Calculated properties

compound & symmetry & case & theory & remark & result & lab value \\
\hline
La$_4$FeSn & P-1 & - & r2SCAN & - & nearest neighbours (Fe–Fe) 2.47 Å; nearest neighbours (La–Fe) 2.92 Å; nearest neighbours (La–Sn) 3.27 Å & - \\
CaHg2TeO6 & R-3 & - & r2SCAN & - & energy above hull 1 meV/atom; cohesive energy 3.58 eV/atom; density 8.25 g/cm³; formation energy with spin-orbit coupling -1.335 eV/atom & - \\
BaSn$_3$S$_6$ & P2$_1$/m & - & r²SCAN+rVV10 & - & nearest neighbours (Sn–S) 2.48 Å; nearest neighbours (Ba–S) 3.12 Å & - \\
Ra2CuCl6 & P21/c & - & r²SCAN+rVV10 & - & effective density of valence states at 300 K 3.7e+20 per cm³; distance to the next valence band of its spin 0.00 eV; distance to the valence top of the other spin 0.08 eV & - \\
Fe$_2$TaTe$_3$ & P2$_1$/m & - & r²SCAN+rVV10 & - & shear modulus 21.6 GPa; Young's modulus 53.1 GPa; Poisson ratio 0.23; density 7.83 g/cm³; hydrostatic bulk modulus 28.4 GPa; universal anisotropy index 2.7 & - \\
zirconium triselenide & Cmcm & at a pressure of 1 GPa & rev-vdW-DF2 & - & volume 23.2 Å³/atom & ZrSe3 (P21/m) at ambient pressure: volume 23.89 Å³/atom (diffraction) \\
K$_2$Pt(H$_2$O$_2$)(CN)$_4$ & C2/c & - & r2SCAN & - & elastic constant (C11) 39.7 GPa; elastic constant (C12) 19.8 GPa; elastic constant (C13) 10.3 GPa; elastic constant (C22) 43.8 GPa; elastic constant (C23) 14.4 GPa; elastic constant (C33) 18.7 GPa & - \\
Sr$_5$Ge$_2$P$_6$ & Pbam & - & r²SCAN+rVV10 & - & formation energy -0.99 eV/atom & - \\
K2PbCoCl6 & P-1 & - & r²SCAN+U+rVV10 shifted to the HSE06 gap & - & onset of direct absorption at 1 per μm 4.20 eV; theoretical onset above band gap 0.49 eV; onset of direct absorption at 10 per μm 4.42 eV; direct absorption at 589 nm 0.00 per μm; efficiency of an ideal solar cell 0.5 μm thick by direct absorption 0.1 % & - \\
Bi$_2$Ta$_2$O$_7$ & Fd-3m & - & PET-OMat-S (machine-learned potential) & without LO-TO splitting & highest zone-center phonon frequency 732 cm-1 & - \\
AgCd$_2$AlS$_4$ & I-42m & Cd-site vacancy, at the chemical potential limit most favorable to the defect & r²SCAN with HSE06 band edges & - & formation energy with Fermi level in mid gap 1.71 eV & - \\
SrPt$_2$Au$_3$ & P6/mmm & - & HSE06 & - & lowest optical phonon at the zone centre (negative if imaginary) 48.41 cm⁻¹ & - \\
cubic BaTiO3 & Pm-3m & - & LDA & - & theoretical band gap 1.79 eV & band gap 3.41 eV (thermal gap from high-temperature equilibrium conductivity (above 600 C), conductivity minimum vs PO2) \\
In$_3$GaSe$_2$S$_2$ & Pm & - & r2SCAN & doubtful: it includes the strain energy of another functional's geometry & formation energy -0.65 eV/atom & - \\
NbVO$_4$ & I4$_1$md & - & HSE06 & - & sizes of the largest moments within atomic spheres (V) 1.53 μB & - \\
AgCu$_3$ & Imma & (001) slab, thickness t = 22.1 Å & r2SCAN & - & surface energy 1.11 J/m2 & - \\